Computed values

## cubic Laves phase Al2La
r²SCAN with the coupling to phonons results
γ (r2SCAN, with SOC correction if any): 6.97 mJ/(mol K²)
experimental value: Sommerfeld coefficient = 11.01 mJ/(mol K²) (cubic Laves, specific heat)

## B20 NiSi
r²SCAN with the coupling to phonons results
γ (r2SCAN, with SOC correction if any): 1.61 mJ/(mol K²)
experimental value: NiSi (Pnma): Sommerfeld coefficient = 1.73 mJ/(mol K²)

## rock-salt YS (space group Fm-3m)
r²SCAN with the coupling to phonons results
γ (r2SCAN, with SOC correction if any): 3.62 mJ/(mol K²)
experimental value: Sommerfeld coefficient = 3 mJ/(mol K²) (single crystal, uncertainty 0.001, thermal relaxation calorimetry)

## B2 LaMg (space group Pm-3m)
r²SCAN with the coupling to phonons results
γ (r2SCAN, with SOC correction if any): 8.70 mJ/(mol K²)
experimental value: Sommerfeld coefficient = 6.8 mJ/(mol K²) (specific heat)

## IrLi2Si3 (space group P63/mmc)
Eliashberg theory (on r²SCAN's linear response, with PBEsol's spin-orbit correction) results
γ (r2SCAN, with SOC correction if any): 5.54 mJ/(mol K²)
anisotropic Eliashberg T_c (r2SCAN, with any spin-orbit correction): 2.6 K
dimensionless e-ph coupling constant: 0.53
isotropic Migdal–Eliashberg critical temperature: 2.4 K
relative width of the superconducting gap distribution on the Fermi surface in r2SCAN, with any spin-orbit coupling correction: 44 %
clean-limit λ_L (r2SCAN, SOC-corrected where applicable): 61 nm
experimental value: electron–phonon coupling constant = 0.52 (polycrystal, by McMillan's formula, McMillan formula from Tc = 3.7 K and calorimetric Debye temperature); IrLi2Si3 (phase not stated): superconducting temperature = 3.8 K; IrLi2Si3 (trigonal, P31c): Sommerfeld coefficient = 5.298 mJ/(mol K²) (specific heat)

## Nb2C (space group Pnma)
r²SCAN with the coupling to phonons results
γ (r2SCAN, with SOC correction if any): 1.63 mJ/(mol K²)
experimental value: NbC0.5 (alloy, orthorhombic): Sommerfeld coefficient = 0.839 mJ/(mol K²)